orthorhombic Y2RuNiZn (No. 44), (001) biaxial strain, ε = -2%
functional: MACE-MPA-0 (machine-learned potential)
softest optical mode frequency at q = 0 (negative if unstable): 92.85 cm⁻¹

Na2Mn2Br7 (C2/m)
functional: r²SCAN+U+rVV10 shifted to the HSE06 gap
long-wavelength index of refraction: 2.43
clamped-ion dielectric permittivity ε(∞): 5.92
long-wavelength birefringence: 1.172
birefringence at 589 nm: 0.523
photon energy at which the direct absorption coefficient reaches 1 μm⁻¹: 0.90 eV

tetragonal CaYAlO4 (No. 107)
functional: r²SCAN
remark: signs depend on the cell's orientation
piezoelectric stress coefficient e15: 0.24 C m⁻²
piezoelectric stress coefficient e31: 0.25 C m⁻²
piezoelectric stress coefficient e33: -1.12 C m⁻²

monoclinic Ta2Nb3Mo2 (No. 12)
functional: r²SCAN
elastic stiffness C44: 60.8 GPa
elastic stiffness C55: 57.1 GPa
elastic stiffness C66: 76.6 GPa
elastic stiffness C15: -18.9 GPa
elastic stiffness C25: -9.0 GPa
elastic stiffness C35: 22.5 GPa

trigonal CaLaPt2As2 (No. 164)
functional: r²SCAN+rVV10
atomic volume: 21.7 Å3/atom

WC-type MoN (No. 187)
functional: r²SCAN
bulk modulus: 371 GPa
expt.: MoN (hexagonal delta, P63mc): bulk modulus 335 GPa (powder, synchrotron XRD in diamond-anvil cell)

hexagonal Li3Ca3Bi2Sb (No. 189)
functional: r²SCAN shifted to the HSE06 gap+SOC
computed absorption onset relative to the band gap: 0.14 eV
photon energy at which the direct absorption coefficient reaches 10 μm⁻¹: 2.09 eV
direct optical absorption coefficient α at λ = 589 nm: 11 per μm
photovoltaic efficiency limit of a 0.5 μm film from direct optical transitions: 26.0 %

monoclinic Li2AcAlTe3S (No. 8)
functional: GGA-PBEsol
harmonic mean of the directional hole effective masses: 0.504 m_0
arithmetic mean of the Voigt and Reuss shear moduli: 18.81 GPa
aggregate Young's modulus Y (VRH): 48.13 GPa
highest zone-center phonon frequency of the computed cell: 424.9 cm⁻¹
νH: 0.279
polycrystalline longitudinal sound velocity: 3.374 km s⁻¹

trigonal KDyVCl6 (No. 163)
functional: r²SCAN+U+rVV10
remark: 4f levels left out
E_above_hull: 29 meV per atom
mass per unit volume: 3.03 g/cc
total moment (4f moments not included): 3 μB per formula unit

trigonal ZrTa3Fe7Co (No. 156)
functional: GGA-PBEsol
mass per unit volume: 11.85 g/cc
decomposition energy (negative if stable): 27 meV per atom
electronic DOS g(EF): 1.23 per eV per atom

Sc2InN (P63/mmc)
functional: GGA-PBEsol
remark: without LO-TO splitting
top zone-centre optical mode: 470 cm⁻¹

MoTe2 monolayer/Al(110) interface
functional: r²SCAN+rVV10
work per unit area to rigidly separate the interface: 0.575 J m⁻²
interlayer distance: 2.814 Å
work function Φ of the contact: 4.007 eV

rhombohedral ZnGaAsS (No. 160)
functional: HSE06+D3
magnetic moment: 0.00 μB per atom

trigonal BiGeTeO6 (No. 163)
functional: r²SCAN
mean net atomic charge of Bi from Bader analysis: 2.08 e
mean net atomic charge of Ge from Bader analysis: 2.52 e
mean net atomic charge of Te from Bader analysis: 2.79 e
mean net atomic charge of O from Bader analysis: -1.23 e

orthorhombic Mg5(BO3)3F (No. 62), F-on-O antisite defect, crystallographic site 8d, x/a = 0.01, y/b = 0.14, z/c = 0.81
functional: r²SCAN with HSE06 band edges
transition level ε(1+/1-) measured from the VBM: 5.01 eV
transition level ε(1+/1-) measured down from the CBM: 2.26 eV

cubic Fe4InSb12 (No. 204), 121Sb nuclear gamma resonance (NGR) spectrum
functional: r²SCAN
Sb isomer shift relative to InSb: -0.86 mm/s
nuclear quadrupole coupling constant of antimony: 8.24 mm/s
zz component of the Sb electric-field-gradient tensor in its principal axis system: -18.8 ×10²¹ V/m²
Sb-site field-gradient asymmetry parameter: 0.62

LiTiVO4 (P4322)
functional: r²SCAN+U
G-modulus: 73 GPa
elastic modulus: 185 GPa

triclinic C4H5ON2Br (No. 2)
functional: r²SCAN+rVV10
VB1–VB2 splitting: 0.21 eV

hexagonal HoTa7O19 (No. 188)
functional: an optimally tuned hybrid (PBE-based)
remark: 4f levels left out
computed lowest direct band gap minus fundamental band gap from the optimally tuned hybrid: 0.00 eV
SR exact-exchange weight from optimal tuning: 24.6 %
quadratic spread of the Wannier function used to tune the functional: 1.10 Å²

tetragonal PaGeSb (No. 129)
functional: GGA-PBEsol
E_form: -0.45 eV/atom

AuS (C2/m), temperature: 600, bands: hse06, carriers: holes, doping: 19
functional: perturbation theory (r²SCAN)
ε∞ (AMSET input): 11.0

V2Mn3Si (Cmmm)
functional: r²SCAN
distance between the nearest vanadium and manganese atoms: 2.54 Å
distance between the nearest manganese and silicon atoms: 2.58 Å

Sr2Ca2Ru4SiGe3 (I4mm)
functional: optB88-vdW
DOS within ~0.4 eV of EF: 0.441 states/eV per atom

Na2YBiO4 (P2/m), at 7.5 GPa
functional: GGA-PBEsol
remark: without LO-TO splitting
top zone-centre optical mode: 498 cm⁻¹

tetragonal AgInGeTe4 (No. 82), Te-site vacancy
functional: r²SCAN+rVV10 with HSE06 band edges
number of unpaired electrons in the +2 charge state: 0.00
number of unpaired electrons in the 0 charge state: 0.00
number of unpaired electrons in the -1 charge state: 1
number of unpaired electrons in the -2 charge state: 0.00

orthorhombic ScTaCo2Sb2 (No. 31)
functional: r²SCAN
K/μ: 1.66
longitudinal sound velocity vL: 5.36 km s⁻¹
S-wave velocity VS: 3.10 km s⁻¹
mean sound speed: 3.44 km s⁻¹
θD: 393 K
κph,min: 0.95 W m-1 K-1

I41md TaAs(001) on P4/nmm Bi2OS2(001)
functional: r²SCAN+rVV10
minimum distance across the interface d_min: 2.39 Å

a-IZO (In:Zn = 65:35)
functional: r²SCAN with HSE06's shift
remark: a learned potential made the glass
n at 633 nm: 2.165

rhombohedral Hf2TiS3Se3 (No. 146)
functional: LDA
atomic volume: 20.9 Å3/atom

CrNi2Pt8 (C2/m)
functional: r²SCAN
zz component of the Cr electric-field-gradient tensor in its principal axis system: 1.06 ×10²¹ V/m²
Cr-site field-gradient asymmetry parameter: 0.38
absolute value of the nuclear quadrupole coupling constant of chromium: 3.85 MHz
highest zero-field quadrupole resonance frequency of the Cr nuclei: 1.97 MHz
zz component of the Ni electric-field-gradient tensor in its principal axis system: 4.60 ×10²¹ V/m²
Ni-site field-gradient asymmetry parameter: 0.13

trigonal RbNaHgF6 (No. 149), at the lattice parameters of CsNaHgF6
functional: r²SCAN
remark: without LO-TO splitting
top zone-centre optical mode: 444 cm⁻¹

tetragonal La16IrSi11(100) (No. 81)
functional: r²SCAN
remark: perhaps lowered by a distortion
γ_surf: 0.96 J m⁻²